Calculated properties

Sr5PbP2 in I4/mcm by HSE06 -> calculated band gap E_g 0.00 eV
strontium ye'elimite (Sr4Al6O12(SO4)) in I-43m by HSE06 -> calculated band gap E_g 6.13 eV
omeiite (OsAs2) in Pnnm, single point on the r2SCAN geometry by QSGW with the vertex -> calculated band gap E_g 1.04 eV; vs lab value: optical gap = 0.9 eV (298 K, approximate, diffuse reflectance)
Bi2O3 in R-3c by r²SCANh -> calculated band gap E_g 3.32 eV; vs lab value: Bi2O3 (monoclinic alpha (JCPDS 71-2274), P21/c): band gap = 2.79 eV (powder, UV-vis diffuse reflectance)
MgTiO3 perovskite in Pnma by LDA -> calculated band gap E_g 2.40 eV; vs lab value: MgTiO3 (geikielite, R-3): band gap = 3.7 eV
MnVF6 in P-1 by r²SCAN+U -> calculated band gap E_g 1.18 eV
K3Ni2O4 in P21/m by HSE06 -> calculated band gap E_g 2.21 eV
Li10Mg3Zn7N10 in C222 by HSE06 -> calculated band gap E_g 2.45 eV
NaV(SO4)2 in R-3 by HSE06 -> calculated band gap E_g 3.41 eV
RbK2YbV2O8 in P-3m1 by HSE06 -> calculated band gap E_g 4.82 eV
Ti3Co2PdSi3 in Amm2 by PBEsol -> calculated band gap E_g 0.00 eV
Cu6AlAg in Cmmm by PBEsol (remark: doubtful: it relaxed to a cell whose proportions differ from the given one's by over 8%) -> calculated band gap E_g 0.00 eV
Sc2SiTe in R-3m, +2% (10-10) biaxial strain by AM05 -> calculated band gap E_g 0.00 eV
NaBr in P42/mnm by HSE06 -> calculated band gap E_g 5.39 eV; vs lab value: NaBr (Fm-3m): band gap = 7.1 eV
CsGd(CO3)2 in P-1 by r2SCAN -> calculated band gap E_g 4.50 eV
Fe6ZnGe in P4/mmm, +1.6% biaxial (001) strain at constant perpendicular cell length by PBEsol+SOC -> calculated band gap E_g 0.00 eV